Computed values

formula & space group & system & method & remark & result & experiment \\
\hline
cubic Yb$_{6}$Cu$_{16}$Al$_{7}$ & Fm$\bar{3}$m & - & r²SCAN & - & saturation magnetisation μ_0M_s 0.010 T; spin polarisation at the Fermi level 3 % & - \\
triclinic Ca$_{2}$ZrTiSi$_{2}$O$_{10}$ & P$\bar{1}$ & F dopant on an O site ($\mathrm{F_{O}}$), 2i site at (0.39, 0.24, 0.57) & r²SCAN with HSE06 band edges & further charges may be stable & number of unpaired spins in charge state +1 0.00; number of unpaired spins in charge state 0 1 & - \\
trigonal TiSiC$_{2}$ & P3m1 & - & PET-OMAD-S (machine-learned potential) & without LO-TO splitting & ω$_{max}$(Γ) 727 cm⁻¹ & - \\
monoclinic Y$_{3}$LuB$_{4}$ & Cm & -0.8% (001) biaxial strain & PBEsol & without LO-TO splitting & ω$_{max}$(Γ) 995 cm⁻¹ & - \\
FrGaHP3O10 & C2 & - & r²SCAN & - & effective mass of holes in the a direction 3.6 m_0 & - \\
tetragonal KSn$_{2}$I$_{5}$ & I4/mcm & - & HSE06 & - & ε$_{∞}$ 5.85; refractive index n 2.42; birefringence 0.317; below-bandgap Fresnel reflectance 0.172; electronic polarizability volume 44.5 Å³ per formula unit & - \\
AlN (aluminum nitride) & - & Ge dopant on an Al site paired with a native N interstitial ($\mathrm{Ge_{Al}}$–$\mathrm{N_{i}}$) & HSE06 & - & trap level E$_{t}$ − E$_{v}$ (2+/1+) 1.35 eV; trap depth E$_{c}$ − E$_{t}$ (2+/1+) 4.25 eV; trap level E$_{t}$ − E$_{v}$ (1+/0) 1.91 eV; trap depth E$_{c}$ − E$_{t}$ (1+/0) 3.68 eV; trap level E$_{t}$ − E$_{v}$ (0/2-) 4.53 eV; trap depth E$_{c}$ − E$_{t}$ (0/2-) 1.07 eV & - \\
orthorhombic Ca$_{2}$MgPd$_{2}$ & Immm & - & r²SCAN+D3(BJ)-ATM & - & computed energy gap 0.00 eV & - \\
TlCaBiCl6 & P-31c & - & r²SCAN+rVV10 & - & atomic volume 31.9 Å³/atom & - \\
Sr6MgIn5 & Immm & - & r²SCAN & metallic, and in good metals electrons carry most of the heat & B/G 1.64; longitudinal acoustic velocity 3.36 km s⁻¹; transverse sound velocity 1.95 km s⁻¹; mean sound speed 2.17 km s⁻¹; θ$_{Debye}$ 200 K; κ$_{min}$ 0.39 W/m-K & - \\
Eu2(C2O4)(HPO3)2·4H2O & P-1 & - & r²SCAN & - & bulk modulus K 42 GPa & - \\
monoclinic TiGa$_{2}$F$_{8}$ & C2/m & - & HSE06 & - & cell length a 8.428 angstrom; lattice parameter b 6.896 angstrom; c-axis length 5.178 angstrom; mass per unit volume 3.746 g/cm3; average nearest-neighbor distance ⟨d$_{NN}$⟩ 1.871 angstrom; angle between the a and c axes of the conventional cell 91.52 deg & - \\
C6H4AgN3O3 & P-1 & - & r²SCAN+rVV10 & - & B/G 2.04; longitudinal acoustic velocity 4.14 km s⁻¹; transverse sound velocity 2.26 km s⁻¹; mean sound speed 2.52 km s⁻¹; θ$_{Debye}$ 352 K; κ$_{min}$ 1.1 W/m-K & - \\
monoclinic BaAl$_{2}$GeO$_{6}$ & C2/c & - & r²SCAN & - & m*$_{DOS}$ (electrons) 0.43 m_0; effective DOS N$_{c}$ (T = 300 K) 7.1e+18 per cm³; ΔE to next CB 1.97 eV; effective hole mass 2.5 m_0; hole density-of-states effective mass 2.3 m_0; effective valence band density of states (300 K) 8.6e+19 per cm³ & - \\
monoclinic Na$_{2}$FeRuO$_{6}$ & P2$_{1}$/c & - & r²SCAN+U & - & occupation n_3d per Fe atom 5.7; barycentre of the filled part of the Fe 3d band referenced to the Fermi energy -5.81 eV; occupation n_4d per Ru atom 5.3; barycentre of the filled part of the Ru 4d band referenced to the Fermi energy -5.56 eV; occupation n_2p per O atom 4.9; barycentre of the filled part of the O 2p band referenced to the Fermi energy -2.91 eV & - \\
monoclinic Mg$_{4}$NiO$_{5}$ & C2/m & moments aligned ↑↑↓ & PBEsol+U & - & largest atomic spin magnetic moment 1.659 μ_B; energy measured from the state obtained with initially parallel spins 2.947 meV per Ni atom & - \\
ScZr2 & C2/m & - & r²SCAN & - & DOS at the Fermi level 0.87 per eV per atom & - \\
monoclinic WPt & P2/m & - & PBEsol & - & net magnetic moment μ 0.00 μB/atom & - \\
rhombohedral Ba$_{2}$P & R$\bar{3}$m & - & r²SCAN & - & ΔH$_{f}$ -1.04 eV atom⁻¹ & - \\
monoclinic thallium monosulfide & C2/c & - & r²SCAN+rVV10 & - & atomic volume 27.2 Å³/atom & TlS (I4/mcm): volume 25.76 Å³/atom (diffraction) \\
Ba3NiSb2O9 & P63/mmc & - & r²SCAN+U & - & avg. on-site spring constant k of Ba 93 N/m; avg. on-site spring constant k of Ni 151 N/m; avg. on-site spring constant k of Sb 614 N/m; avg. on-site spring constant k of O 182 N/m & - \\
Pd5InSe & P4/mmm & - & r²SCAN & - & bare Drude plasma energy 3.37 eV; smallest principal Drude plasma energy ħω_p 3.26 eV; localized surface plasmon resonance quality factor −ε$_{1}$/ε$_{2}$ at 633 nm 0.40; solar absorptance at zero transmittance 39 %; T$_{vis}$ of a 10 nm film 24 %; width of the energy range where the principal components of Re ε differ in sign 0.00 eV & - \\
Pd3Si & Pnma & - & r²SCAN + SOC & The undoped crystal's own electrons and holes change the coefficient by 10 μV/K or more up to 10²¹ per cm³ at 300 K, up to 10²¹ at 600 K and up to 10²¹ at 900 K, and the second set's often at heavier doping and lower temperature too. Those values, of which some even have their sign reversed, hang on the overlap, and on giving electrons and holes the same relaxation time & S$_{undoped}$(300 K) with DOS scattering -1 μV/K; S$_{undoped}$(600 K) with DOS scattering 2 μV/K; S$_{undoped}$(900 K) with DOS scattering 1 μV/K & - \\
antiperovskite Ca$_{3}$NBi & - & under 2 GPa & AM05 & - & atomic volume 22.2 Å³/atom & Ca3NBi (Pm-3m) at ambient pressure: volume 23.36 Å³/atom (diffraction) \\